| Formula | Space group | System | Functional | Theoretical band gap [eV] | measured |
|---|---|---|---|---|---|
| Rb$_2$RhBr$_2$F$_4$ | I4/mmm | - | r2SCAN | 0.39 | - |
| Li2In2GeSe6 | Cc | - | PBE0 | 2.86 | optical gap = 2.3 eV (at an unstated temperature) |
| Mo$_4$SSe$_3$Te$_4$ | Cm | sheared by +1.2% between the [010] and [100] axes | LDA | 0.52 | - |
| La$_2$YBi$_3$ | I4/mmm | - | HSE06 | 0.00 | - |
| Y$_2$Cr$_2$C$_3$ | C2/m | -1% (001) biaxial strain | r2SCAN | 0.00 | - |
| MgZn$_4$S$_3$Se$_2$ | R3m | uniaxial strain ε = +3.6% along [1-100] | evGW0@PBEsol | 2.75 | - |
| Mg$_2$CdHgSe$_4$ | P3m1 | - | r2SCAN | 0.93 | - |
| CuGa3P2Se2 | P-4m2 | on the lattice of CuAl3P2Se2 | HSE06 | 1.59 | - |